* NOP (100) surface (I2₁2₁2₁): r²SCAN surface IP 8.71 eV
* nickel chromium oxide (NiCrO₃) (P-1): r²SCAN+U magnetic moment 0.00 Bohr magnetons per atom
* magnesium lead tin sulfide (MgPb₂SnS₄) (P2/m): SCAN atomic volume 23.6 Å³/atom
* indium chloride (InCl) (P6₃/mmc): DFT-LDA lowest Γ-point phonon frequency excluding acoustic modes (imaginary reported as negative) -60.00 cm⁻¹
* HfSnGe2O8 (C2/m), neutral O vacancy (next to 2 Ge and 1 Sn), 36-atom cell: HSE calculated widest band gap in the vicinity of the Fermi level 3.190 eV, calculated E_LUMO − E_HOMO 3.190 eV
* thallium lanthanum copper fluoride (TlLaCu₂F₈) (I422): r²SCAN atomic volume 15.5 Å³/atom
* C₃H₆MoN₂O₆ (P2₁/m): AK13 calculated band gap Eg 2.82 eV
* titanium gold tin carbide (Ti₄AuSnC₂) (P-6m2): r²SCAN lightness (L*) 76, a* 1, CIE b* 4, metric chroma C*ab 4
* chalcopyrite AgInSe₂, -4.5% strain applied along the [110] axis: HSE (remark: without LO-TO splitting) highest-frequency Γ mode without LO–TO splitting 213 cm⁻¹ [lab value: unstrained AgInSe2 (I-42d): highest zone-centre phonon = 219 cm⁻¹ (single crystal, polarised far-infrared reflectivity at room temperature)]
* TiNi2Ir (P4/mmm): r²SCAN atomic volume 12.5 Å³/atom
* lead magnesium tin sulfide (Pb₂MgSn₂S₅) (R-3m): PET-OMat-S (machine-learned potential) formation energy per atom -0.64 eV/atom
* ordered Hf₀.₀₆₂₅Zr₀.₉₃₇₅O₂ (I-42m): r²SCAN bulk modulus B0 189 GPa
* ordered Sn₀.₅Ge₀.₅S (Pmc2₁): HSE06 + spin-orbit coupling intrinsic S at 600 K -155 uV/K, intrinsic S at 900 K -192 uV/K
* Co2CuIn (P4/mmm): vdW-DF2 near-Fermi-level density of states (DOS, window half-width ≈ 0.4 eV) 1.228 states/eV per atom, spin polarization near the Fermi level -70.52 %, maximum atom-resolved spin moment 1.365 μ_B
* ordered AgSn₀.₅Ge₀.₅S₂ (Pmn2₁), In(Sn) defect: r²SCAN with HSE06 band edges zero-phonon line energy E_ZPL for capture of an electron by the defect with charge 0 1.25 eV, relaxation energy E_rel (electron capture, initial charge 0) 0.39 eV, ⟨ħω⟩ (e⁻ capture, initial q = 0) 22 meV, lower-bound Huang-Rhys factor for capture of an electron by the defect with charge 0 17.5, configuration-coordinate crossing-point barrier for electron capture by the 0 charge state 0.49 eV, vertical emission energy for radiative electron capture by the 0 state 0.87 eV
* wurtzite GaN (P63mc), +2.4% uniaxial strain along [1-100]: SOGGA11 atomic volume 11.5 Å³/atom [lab value: unstrained GaN (P63mc): volume = 11.52 Å³/atom (diffraction)]